1. Ca3TeS2 in P-3m1: r2SCAN with spin–orbit coupling Seebeck coefficient S (undoped, DOS scattering, 900 K) -67 uV/K
2. C₁₇H₁₅AsO₄ in P1, triclinic: LDA (remark: doubtful) effective mass of electrons 3.30 m_0
3. Ba₄PbF₁₀ in I4/mmm, tetragonal: r2SCAN computed smallest valence-to-conduction band separation at the same k-point 5.91 eV, computed SOC-corrected band gap 4.45 eV
4. BaSiSe₃ in C2/m, monoclinic: HSE06 computed direct band gap 3.305 eV
5. Pt₂Au₂ZrO₅ in C2/m, monoclinic: r2SCAN E_form -1.03 eV/atom
6. Sc10Ga3Bi3 in P-62m: r2SCAN Bi 6s orbital occupancy per atom 1.6, centre of gravity of the occupied Bi 6s states with respect to the Fermi energy -11.84 eV, Bi 6p orbital occupancy per atom 3.9, centre of gravity of the occupied Bi 6p states with respect to the Fermi energy -3.38 eV
7. Co₂GaB₂ in Immm, orthorhombic: r2SCAN (remark: the magnetic order is undecided) largest atom-resolved magnetic moment 0.32 μ_B, magnetic polarization J 0.00 T, magnitude of the spin polarisation of the Fermi-level density of states 0.00 %, energy gain of the FM state over the most stable alternative spin configuration -1 meV per magnetic atom
8. LaYZn₂Ge₂ in P6₃/mmc, hexagonal: r2SCAN wavelength of the reflectance dip 490 nm, reflectivity at the dip 42 %
9. SrSnTeSe in Pmm2: r2SCAN+rVV10 effective electron mass in the c direction 0.23 m_0, electron effective mass along b 0.34 m_0, electron effective mass along [100] 0.44 m_0
10. Pa2OBr8 in Immm: r2SCAN+rVV10 average Bader charge of Pa 2.56 e, average Bader charge of O -1.13 e, average Bader charge of Br -0.50 e
11. amorphous Si–Ca–O–N (38.5 at.% Si, 3.3 at.% Ca, 14 at.% O and 44.2 at.% N): r2SCAN+rVV10 (remark: a learned potential made the glass; this method failed its lab check; its conductivities tend to be low) Allen–Feldman (AF) thermal conductivity at T = 300 K 1.22 W/(m·K), thermal diffusivity coefficient at 300 K 0.595 mm²/s
12. CsNaYCl5 in C2/c: r2SCAN+rVV10 zz component of the Cs electric-field-gradient tensor in its principal axis system -6.00 ×10²¹ V/m², Cs-site field-gradient asymmetry parameter 0.82, magnitude of e²qQ/h at the Cs site 0.497 MHz, max. NQR freq. (Cs) 0.099 MHz, zz component of the Na electric-field-gradient tensor in its principal axis system 0.80 ×10²¹ V/m², Na-site field-gradient asymmetry parameter 0.45
13. Cu₄ZrTe₄ in I-42m, tetragonal: r2SCAN E_form -0.39 eV/atom
14. Hf₃Ni₂Zn₉ in Immm, orthorhombic: r2SCAN real part of the dielectric function at 633 nm -4.3, dielectric loss factor ε″ at 633 nm wavelength 16
15. Cs₂S₂ in Immm, orthorhombic: r2SCAN and r2SCAN+rVV10 static k value 5.1
16. CaPtNiSi₂ in I-4m2, tetragonal: r2SCAN softest optical mode frequency at q = 0 (negative if unstable) 123.8 cm-1
17. NaZr2TiF11 in C2/m: r2SCAN+U total magnetic moment per atom 0.13 μB per atom
18. VMnRu₂ in P4/mmm, tetragonal: r2SCAN with spin–orbit coupling spin part of the magnetisation 0.84 T
19. CrMnRhZn in F-43m, cubic: r2SCAN bulk modulus 139 GPa
20. C30H26N8NiO4S6 in P-1: r2SCAN+rVV10 Ni 3d orbital occupancy per atom 8.7, occupied Ni 3d band centre relative to the VBM -1.40 eV, C 2p orbital occupancy per atom 2.5, occupied C 2p band centre relative to the VBM -6.39 eV, O 2p orbital occupancy per atom 4.3, occupied O 2p band centre relative to the VBM -5.32 eV
21. YbPb3 in Pm-3m: r2SCAN volume per atom 28.8 Å^3/atom; vs experiment: volume = 28.82 Å³/atom (diffraction)
22. CrPTe in P2₁3, cubic: r2SCAN modulus of the Cr atomic spin moment with SO coupling 2.89 μ_B, net spin magnetisation including spin-orbit coupling 3.00 μB per formula unit
23. BaTi₁₁O₂₀ in P-1, triclinic: r2SCAN+U m_e* at 5° from b 5.2 m_0, electron m* at 5° relative to the a–b plane normal 28 m_0
24. SrSeO₃ in P2₁/c, monoclinic, lithium interstitial (Liᵢ), defect formation energy minimized over growth conditions: r2SCAN+rVV10 with HSE06 band edges (remark: further charges may be stable) energy of formation for net charge +1 with the electron chemical potential at the VBM -1.25 eV
25. BaIrAuSb₂ in P4/nmm, tetragonal: HSE06 computed energy gap 0.00 eV
26. MgGeP2 in I-42d, light: 520, lifetime: 1, gap: HSE06, bands: semilocal: HSE06, with r2SCAN's spin-orbit correction computed energy gap of the cell's light-absorbing material 2.11 eV; vs experiment: MgGeP2 (sphalerite, F-43m): band gap = 2.0 eV
27. Cs₂CeInBr₆ in Pmmn, orthorhombic: r2SCAN+U valence band edge splitting ΔE_v between spin channels 0.24 eV, energy of the other spin channel's band edge above the conduction band minimum 0.87 eV
28. Sn4Te3Se in P2/c: r2SCAN+rVV10 crystallographic density D_x 6.39 g/cc, formation energy ΔE_cp relative to the most competing phases 22 meV atom⁻¹, cohesive energy E_c 3.32 eV/atom, total DOS at the Fermi energy 0.00 per eV per atom
29. amorphous TiTaCu (atomic ratio Ti:Ta:Cu = 55:30:15): r2SCAN (remark: a learned potential made the glass; some cells are partly ordered; this method failed its lab check) total thermal conductivity k (600 K) 9.75 W/(m·K)
30. MnFe₂Co₃ in Cmmm, orthorhombic: PBEsol+DMFT maximum long-time d-shell magnetic moment in the paramagnetic phase 2.351 μ_B, maximum equal-time d-shell moment 2.902 μ_B
31. CsNa3U4Mo2O20 in P-1: r2SCAN hull distance 0.0 meV atom⁻¹, cohesive energy E_c 5.94 eV/atom, crystallographic density D_x 5.64 g/cc, energy of formation including the spin-orbit interaction -2.829 eV/atom
32. MgGa₂V₃O₈ in C2/m, monoclinic: r2SCAN+U volume per atom 10.4 Å^3/atom